Calculated properties

[r²SCAN] pyrite-type zinc disulfide: volume = 17.6 Å³ per atom
[r2SCAN+rVV10] Bi2CuInO6 (P2/c): volume = 13.7 Å³ per atom
[r²SCAN] Ni5Al6 (Immm), -1% (001) biaxial strain: volume = 12.3 Å³ per atom
[bond-order (force field)] CdZn2Te3 (Cc): volume = 29.4 Å³ per atom
[r²SCAN] Lu4Zr3O12 (P-1): volume = 12.8 Å³ per atom
[r2SCAN+rVV10] CsGdMgTe3 (Cmcm): volume = 37.5 Å³ per atom
[r²SCAN] HfMnNiAl5 (I4mm): volume = 14.8 Å³ per atom
[PBEsol] Sr3STe2 (P-3m1): volume = 32.6 Å³ per atom
[r²SCAN] MgHf2N3 (Pnma): volume = 11.2 Å³ per atom
[PBEsol] BaLuCuFeO5 (P4mm), -0.75% [110] uniaxial strain (remark: not the ground state): volume = 12.2 Å³ per atom; vs expt.: unstrained BaLuCuFeO5 (P4mm): volume = 12.58 Å³/atom (diffraction)
[MACE-MPA-0 (machine-learned potential)] In2Al3O8 (C2/m): volume = 10.9 Å³ per atom
[r²SCAN] PbAuAsO4 (P2/c): volume = 17.2 Å³ per atom
[r²SCAN] Hf2ZrRh (P4/mmm): volume = 19.7 Å³ per atom
[PET-MAD-S 1.6+D3(BJ) (machine-learned potential)] InGaSe2 (P3m1), at 1.5 GPa: volume = 25.6 Å³ per atom
[r²SCAN] Pb3Cd2Se2Te3 (Immm): volume = 30.2 Å³ per atom
[PET-OMat-S (machine-learned potential)] HfZrTi2Pd4Cu4Zn4 (I-42m): volume = 15.1 Å³ per atom
[r²SCAN] Na2IrN (P3112): volume = 17.6 Å³ per atom
[r²SCAN] Co3Al2Si3O12 garnet: volume = 9.3 Å³ per atom; vs expt.: volume = 9.40 Å³/atom (diffraction)
[r2SCAN+rVV10] Co2Al2S5 (P-3m1): volume = 18.5 Å³ per atom
[r2SCAN+rVV10] Tl2Pb(SeO4)2 (R-3m): volume = 16.0 Å³ per atom
[r²SCAN] CuNi4S8 (F-43m): volume = 16.3 Å³ per atom
[HSE06] Al2Ga2AsSb3 (Pmm2): volume = 27.5 Å³ per atom
[r²SCAN] Ba4CaCu3O9 (Pm-3n): volume = 15.4 Å³ per atom
[rVV10] Li2ThBr6 (P-31m): volume = 29.3 Å³ per atom
[r2SCAN+rVV10] SrNbVO6 (P212121): volume = 12.4 Å³ per atom
[PET-MAD-S 1.6 (machine-learned potential)] CaAuN (P42/mmc): volume = 17.6 Å³ per atom
[r2SCAN+rVV10] Cs2SrCaAs2 (P-4m2): volume = 38.4 Å³ per atom
[LDA] GaIn2P3 (Imm2): volume = 23.1 Å³ per atom
[r2SCAN+U] Rb3Mn2Cl4F3 (Imm2): volume = 23.3 Å³ per atom
[SevenNet-0 (machine-learned potential)] ScHf2VC4 (P2/m), -3% (010) biaxial strain: volume = 11.3 Å³ per atom
[r²SCAN] Rb2WO3(TeO3) (R3m): volume = 16.1 Å³ per atom
[r²SCAN] ZrZn2Sb (I-4m2): volume = 18.6 Å³ per atom